DFT results

DFT-r2SCAN predicts that Ti3CoTe in P21/m has a hull distance of 125 meV per atom, an atomisation energy per atom of 4.60 eV atom⁻¹, a density of states at the Fermi energy of 0.61 per eV per atom, a γ_band of 7.25 mJ/(mol K²), a density ρ of 6.40 g/cc and a heat of formation with spin-orbit effects included of -0.389 eV atom⁻¹.

PET-MAD, by thermodynamic integration predicts that hexagonal CaCu2Ga3 in P6/mmm, #191 has a T_m (universal MLIP) of 762 K, a melting enthalpy ΔH_m from a foundation-model potential of 55.2 kJ/mol and a ΔV_fus/V from a universal MLIP of 5.5 %.

DFT-r2SCAN gives beta-U2N3 a hull distance of 27 meV per atom, an atomisation energy per atom of 6.70 eV atom⁻¹, a density of states at the Fermi energy of 0.35 per eV per atom, a γ_band of 4.15 mJ/(mol K²), a density ρ of 12.54 g/cc and a heat of formation with spin-orbit effects included of -1.696 eV atom⁻¹. In experiments on it, the density is 12.45 g/cm³ (β, hexagonal). In experiments on U2N3 (Ia-3), the formation enthalpy is -169.4 kcal/mol (298 K, dissociation pressure).

PBEsol+DMFT predicts that tetragonal Co2NiB(100) surface in I-4, #82 (8.4 Å thick layer) has a Sommerfeld parameter γ of 64.60 mJ/(mol K²).

DFT-r2SCAN gives monoclinic K3LaF7 in Cm, #8 a hull distance of 89 meV per atom, an atomisation energy per atom of 4.35 eV atom⁻¹, a density of states at the Fermi energy of 0.15 per eV per atom, a γ_band of 3.8 mJ/(mol K²) and a density ρ of 3.08 g/cc.

PBEsol+DMFT gives hexagonal VSe in P-6m2, #187 (lattice fixed to that of TiSe) a Sommerfeld parameter γ of 14.908 mJ/(mol K²).

PBEsol+DMFT gives tetragonal YTiGe(100) surface in I4/mmm, #139 (8.0 Å thick layer) a Sommerfeld parameter γ of 13.920 mJ/(mol K²).

DFT-r2SCAN predicts that HfCu8In3 in R3m has a hull distance of 0.0 meV per atom, an atomisation energy per atom of 3.84 eV atom⁻¹, a density of states at the Fermi energy of 0.24 per eV per atom, a γ_band of 6.7 mJ/(mol K²), a density ρ of 9.84 g/cc and a heat of formation with spin-orbit effects included of -0.111 eV atom⁻¹.

DFT-r2SCAN predicts that rhombohedral Zr6SbN in R-3, #148 has a hull distance of 92 meV per atom, an atomisation energy per atom of 5.90 eV atom⁻¹, a density of states at the Fermi energy of 0.72 per eV per atom, a γ_band of 13.52 mJ/(mol K²), a density ρ of 6.93 g/cc and a heat of formation with spin-orbit effects included of -0.714 eV atom⁻¹.

DFT-r2SCAN predicts that cubic SrIrSi in P213, #198 has a hull distance of 33 meV per atom, an atomisation energy per atom of 5.32 eV atom⁻¹, a density of states at the Fermi energy of 0.70 per eV per atom, a γ_band of 4.92 mJ/(mol K²), a density ρ of 7.52 g/cc and a heat of formation with spin-orbit effects included of -0.770 eV atom⁻¹.

r2SCAN+rVV10 gives amorphous As27Si6Te49S18 (remark: a learned potential made the glass) a vibrational entropy at 300 K of 5.15 k_B per atom and a vibrational zero-point energy of 27.5 meV per atom.

PBEsol+DMFT gives LaNiSn2 in Cmcm (+1.6% biaxial strain in the (001) plane) a Sommerfeld parameter γ of 5.120 mJ/(mol K²).

DFT-r2SCAN predicts that rhombohedral Al2S3 in R-3c, #167 has a phonon entropy at 50 K of 3.0 J/(mol K), a phonon entropy at 100 K of 20.0 J/(mol K), a phonon entropy at 200 K of 66.5 J/(mol K), a phonon entropy at 298 K of 106.0 J/(mol K), a phonon entropy at 600 K of 186.0 J/(mol K) and a phonon entropy at 1000 K of 248.0 J/(mol K). In experiments on Al2S3 (P61), the standard entropy is 116.9 J/(mol K) (298.15 K, evaluated compilation).

DFT-r2SCAN predicts that cubic MnIn4 in Im-3m, #229 has a hull distance of 0.0 meV per atom, an atomisation energy per atom of 2.61 eV atom⁻¹, a density of states at the Fermi energy of 0.38 per eV per atom, a γ_band of 4.50 mJ/(mol K²) and a density ρ of 7.05 g/cc.

PBEsol+DMFT at 600 K with a fixed double counting gives Sc3NiAs2 in Pnma a proportion of states on the magnetic ions at the poorer edge of the DMFT band gap, defined as 0 if the gap is absent or set by a broad band of 0.00 % and an electronic heat capacity coefficient by DMFT of 11.28 mJ/(mol K²).

DFT-r2SCAN predicts that cubic ScHf6N8 in Fm-3m, #225 has a phonon entropy at 50 K of 21 J/(mol K), a phonon entropy at 100 K of 80 J/(mol K), a phonon entropy at 200 K of 196 J/(mol K), a phonon entropy at 298 K of 300 J/(mol K), a phonon entropy at 600 K of 525 J/(mol K) and a phonon entropy at 1000 K of 708 J/(mol K).

r2SCAN+U gives monoclinic Co3Se4O10Cl2 in C2/m, #12 a constant-volume heat capacity at 50 K of 87 J/(mol K), a constant-volume heat capacity at 100 K of 198 J/(mol K), a constant-volume heat capacity at 200 K of 317 J/(mol K), a constant-volume heat capacity at 298 K of 376 J/(mol K), a constant-volume heat capacity at 600 K of 443 J/(mol K) and a constant-volume heat capacity at 1000 K of 462 J/(mol K).

r2SCAN+U predicts that Cu2Fe3P6TeO24 in P1 has a hull distance of 63 meV per atom, a density of states at the Fermi energy of 0.30 per eV per atom, a γ_band of 25.6 mJ/(mol K²), a density ρ of 3.71 g/cc and a heat of formation with spin-orbit effects included of -1.969 eV atom⁻¹.

DFT-r2SCAN gives ilmenite NaSbO3 in R-3 a constant-volume heat capacity at 50 K of 12.5 J/(mol K), a constant-volume heat capacity at 100 K of 38.0 J/(mol K), a constant-volume heat capacity at 200 K of 74.0 J/(mol K), a constant-volume heat capacity at 298 K of 94.0 J/(mol K), a constant-volume heat capacity at 600 K of 115.0 J/(mol K) and a constant-volume heat capacity at 1000 K of 121.0 J/(mol K).

PBEsol+DMFT gives hexagonal Mn2RhN in P-6m2, #187 a Sommerfeld parameter γ of 22.876 mJ/(mol K²).

PBEsol+DMFT gives tetragonal Sc4Ru3Si(110) surface in P4/mmm, #123 (4.6 Å thick layer) a Sommerfeld parameter γ of 18.944 mJ/(mol K²).

PBEsol+DMFT gives trigonal Ni3CuInBi in P3m1, #156 a Sommerfeld parameter γ of 7.584 mJ/(mol K²).

DFT-r2SCAN predicts that monoclinic CaCu2 in C2/m, #12 has a hull distance of 33 meV per atom, an atomisation energy per atom of 3.37 eV atom⁻¹, a density of states at the Fermi energy of 0.45 per eV per atom, a γ_band of 3.18 mJ/(mol K²) and a density ρ of 4.82 g/cc.

PBEsol+DMFT predicts that orthorhombic Ca2Rh2Zn in Immm, #71 has a Sommerfeld parameter γ of 4.875 mJ/(mol K²).

PBEsol+DMFT at 600 K with a fixed double counting predicts that orthorhombic BaNi2Ga5 in Immm, #71 has a proportion of states on the magnetic ions at the poorer edge of the DMFT band gap, defined as 0 if the gap is absent or set by a broad band of 0.00 % and an electronic heat capacity coefficient by DMFT of 6.32 mJ/(mol K²).

DFT-r2SCAN gives orthorhombic MgHf2Pt3 in Imma, #74 a hull distance of 78 meV per atom, an atomisation energy per atom of 6.29 eV atom⁻¹, a density of states at the Fermi energy of 0.53 per eV per atom, a γ_band of 7.50 mJ/(mol K²), a density ρ of 14.91 g/cc and a heat of formation with spin-orbit effects included of -1.021 eV atom⁻¹.

DFT-r2SCAN gives Ti6C2ON3 in C2/m a hull distance of 0.0 meV per atom, an atomisation energy per atom of 6.86 eV atom⁻¹, a density of states at the Fermi energy of 0.26 per eV per atom, a γ_band of 7.4 mJ/(mol K²) and a density ρ of 5.23 g/cc.

DFT-PBEsol gives antiperovskite Mg3NBi a mean coefficient of linear thermal expansion at T = 300 K of 14.57 ppm/K, an overall Grueneisen parameter (T = 300 K) of 1.585, a C_P(T = 300 K) of 112.30 J/(mol K) and an entropy S at T = 298.15 K of 134.65 J/(mol K).

DFT-r2SCAN predicts that orthorhombic Ti6VIr5 in Immm, #71 has a hull distance of 7 meV per atom, an atomisation energy per atom of 6.57 eV atom⁻¹, a density of states at the Fermi energy of 0.44 per eV per atom, a γ_band of 12.4 mJ/(mol K²), a density ρ of 12.21 g/cc and a heat of formation with spin-orbit effects included of -0.869 eV atom⁻¹.

r2SCAN+rVV10 gives rhombohedral CrTi3Se8 in R-3m, #166 a hull distance of 20 meV per atom, an atomisation energy per atom of 4.47 eV atom⁻¹, a density of states at the Fermi energy of 0.32 per eV per atom, a γ_band of 8.9 mJ/(mol K²) and a density ρ of 5.16 g/cc.

r2SCAN+rVV10 predicts that (ZnO)0.7(SnO2)0.3 glass (remark: a learned potential made the glass) has a vibrational entropy at 300 K of 2.66 k_B per atom and a vibrational zero-point energy of 61.5 meV per atom.

PBEsol+DMFT gives orthorhombic TiFeSi(010) surface in Pnma, #62 (5.8 Å thick layer) a Sommerfeld parameter γ of 10.500 mJ/(mol K²).